[experimental] NiH6C6S2N4 (P212121, 76 atoms per cell, 293 K, diffraction): unit cell volume = 998.2 Å³
[experimental] Nb (Im-3m, 2 atoms per cell, XRD): unit cell volume = 35.91 Å³
[experimental] AlPO4 (P3121, Z = 3, 298 K, X-ray powder diffraction): unit cell volume = 231.9 Å³
[experimental] GdCo2Cu3 (P6/mmm, 6 atoms per cell): unit cell volume = 87.82 Å³
[experimental] TmVO4 (I41/amd, Z = 4, diffraction): unit cell volume = 303.8 Å³
[experimental] AgH3C5SBrNO3 (C2/c, 120 atoms per cell, 296 K, diffraction): unit cell volume = 1532 Å³
[experimental] La3Te4 (I-43d, Z = 4, diffraction): unit cell volume = 890 Å³
[experimental] MnO2 (Cmmm, Z = 4, diffraction): unit cell volume = 95.55 Å³
[experimental] C8H24Br3N4O4Pd (C2, 88 atoms per cell, 93 K, diffraction): unit cell volume = 829.5 Å³
[experimental] BaAgBi (P63/mmc, 6 atoms per cell, diffraction): unit cell volume = 194.3 Å³
[experimental] Cu15Si4 (ε, D8_6, I-43d, Z = 4): unit cell volume = 909.9 Å³
[experimental] NiSi (Pnma, Z = 4, powder, X-ray diffraction): unit cell volume = 96.61 Å³
[experimental] Cu3Sn (Cmcm, Z = 16, 293 K, diffraction): unit cell volume = 914.1 Å³
[experimental] NaGeAu (Imm2, Z = 4, single crystal, single-crystal X-ray diffraction): unit cell volume = 241 Å³
[experimental] GdZnAsO (P4/nmm, Z = 2, powder): unit cell volume = 140.6 Å³
[experimental] CsB9O14 (P2221, Z = 4, diffraction): unit cell volume = 1217 Å³
[experimental] GaP (cubic, F-43m, Z = 4, 77 K): unit cell volume = 161.6 Å³
[experimental] Pd11Sb2As2 (isomertieite, Fd-3m, Z = 8): unit cell volume = 1853 Å³
[experimental] Zr5AlSn3 (P63/mcm, 18 atoms per cell, diffraction): unit cell volume = 380.9 Å³
[experimental] SrHI (PbFCl type, P4/nmm, 6 atoms per cell): unit cell volume = 161.4 Å³
[experimental] La2C3 (I-43d, Z = 8, 5 K, neutron powder diffraction): unit cell volume = 679.2 Å³
[experimental] ZrV2 (Fd-3m, Z = 8, diffraction): unit cell volume = 410.2 Å³
[experimental] CeInS2O (P4/nmm, Z = 2, 300 K, diffraction): unit cell volume = 201.4 Å³
[experimental] P4N4Cl8 (tetragonal, P42/n, 32 atoms per cell): unit cell volume = 698.9 Å³
[experimental] HgSe (F-43m, Z = 4, powder X-ray diffraction): unit cell volume = 225.2 Å³
[experimental] C8H19AlCl2N2 (P21, Z = 2, 100 K, diffraction): unit cell volume = 627.9 Å³
[experimental] CsCr3O8 (Pnma, Z = 4, diffraction): unit cell volume = 725.9 Å³
[experimental] Gd(CrGe)6 (P6/mmm, 13 atoms per cell, polycrystal, powder X-ray diffraction): unit cell volume = 192.6 Å³
[experimental] LaCo9Si4 (tetragonal LaFe9Si4-type, I4/mcm, 56 atoms per cell, single crystal, 300 K, single-crystal X-ray diffraction): unit cell volume = 709.6 Å³
[experimental] HCl (Fm-3m, 8 atoms per cell, diffraction): unit cell volume = 162.8 Å³
[experimental] SrGa2 (AlB2 type, P6/mmm, 3 atoms per cell): unit cell volume = 77.33 Å³
[experimental] C4H5N3I2 (P-1, 28 atoms per cell, 150 K, diffraction): unit cell volume = 401.1 Å³